At the HSE level, AlS [Imm2] shows a theoretical band gap Eg of 2.23 eV. According to r2SCAN0, Cu1 Li1 Sc2 Se4 [I-42m] (shear strain of +5.4% between the [100] and [001] directions) has a theoretical band gap Eg of 3.48 eV. According to HSE06+D3(BJ), ordered FeTaTe2.5Se0.5 [Pm] has a theoretical band gap Eg of 0.00 eV. According to HSE, SnGeO4 [I-4m2] has a theoretical band gap Eg of 3.30 eV. At the r²SCAN level, Ag2 Al1 Ba1 [R-3m] shows a theoretical band gap Eg of 0.00 eV. At the HISS level, beta1-Ni3Si shows a theoretical band gap Eg of 0.00 eV. In experiments on it, the band gap is 0 eV (metallic, no gap). At the r2SCAN+rVV10 level, Rh1 Se2 [Fd-3m] shows a theoretical band gap Eg of 0.00 eV. Measurements on Rh1 Se2 (phase not stated) find an optical gap of 0.6 eV (300 K, direct). According to HSE, C15H10BrClO3 [P-1] has a theoretical band gap Eg of 4.13 eV. At the r²SCAN level, Cd2 Sn1 Te5 Zn2 [R3m] shows a theoretical band gap Eg of 0.85 eV. According to r2SCANh, Ba3 Ho2 P4 S16 [Pbcn] (at the r²SCAN equilibrium geometry) (remark: 4f levels left out) has a theoretical band gap Eg of 3.38 eV. According to HSE, Ce1 Er1 Se3 [Cmcm] (remark: 4f levels left out) has a theoretical band gap Eg of 1.04 eV. At the GGA-PBEsol level, Bi2 Ca1 In4 [C2/m] shows a theoretical band gap Eg of 0.00 eV. According to GW (G0W0 from r2SCAN), NaCl-type BeS has a theoretical band gap Eg of 1.93 eV. Measurements on BeS (F-43m) find a band gap of 5.5 eV. At the HSE level, Sr5Mg [R32] shows a theoretical band gap Eg of 0.00 eV. At the HSE level, F2 Mg1 [Pnma] shows a theoretical band gap Eg of 9.23 eV. In the lab, F2 Mg1 (P42/mnm) shows a band gap of 12.4 eV (reflectance). According to DD-r2SCANH with spin-orbit coupling, O3 Pb2 Sr1 [Pnma] has a theoretical band gap Eg of 2.91 eV. According to r²SCAN, Bi4 Ni4 Zr3 [I-42m] has a theoretical band gap Eg of 0.62 eV. According to HSE, Al1 Ca10 Nb1 O50 Si10 Ti8 [P-1] has a theoretical band gap Eg of 4.59 eV. According to HSE, As4 Cs1 Mg3 Rb1 Si1 [P2] (shear strain of +4.5% between the [010] and [100] directions) has a theoretical band gap Eg of 1.74 eV. At the PBE0 level, Cd1 Cu1 Ga1 S3 [Cm] (+3% (001) biaxial strain, out-of-plane dimension fixed) shows a theoretical band gap Eg of 1.90 eV. At the HSE06+D3(BJ) level, Bi3 Br4 S4 Sb1 [P1] (ε_biax = +1.2% in the (100) plane) shows a theoretical band gap Eg of 1.99 eV. At the r²SCAN level, Fe1 Sn1 Ti1 [Pnma] shows a theoretical band gap Eg of 0.00 eV. According to HSE, LaAg2SbSe4 [Imma] has a theoretical band gap Eg of 0.63 eV. According to HSE, Ni1 O6 Pb1 Pu1 [P-31c] has a theoretical band gap Eg of 1.05 eV. At the r²SCAN level, Pd3Pb2Se2 [R-3m] shows a theoretical band gap Eg of 0.00 eV. At the HSE06@PBE level, a (100) slab of tetragonal YOCl [P4/nmm] (film 5.8 angstroms in thickness) shows a theoretical band gap Eg of 5.37 eV. According to r²SCAN, Al1 Ga1 Sc1 [Cmcm] (lattice parameters set to ScAlSi values) has a theoretical band gap Eg of 0.00 eV. At the r²SCAN level, Ho2 In1 Rh3 [R-3m] (remark: 4f levels left out) shows a theoretical band gap Eg of 0.00 eV. According to r2SCAN+rVV10, Rh1 S4 V1 [P21/m] has a theoretical band gap Eg of 0.00 eV. At the HSE level, Cu2 Se1 [C2/m] shows a theoretical band gap Eg of 0.69 eV. When Cu2 Se1 (phase not stated) is measured, the band gap is 1.2 eV. At the GGA-PBEsol level, Ge3 Se4 [C2/m] (ε_biax = -0.8% in the (010) plane) shows a theoretical band gap Eg of 0.00 eV. At the HSE level, a (11-20) slab of ordered LiBa0.5Ca0.5P [P-3m1] (film 4.4 angstroms in thickness) shows a theoretical band gap Eg of 1.26 eV.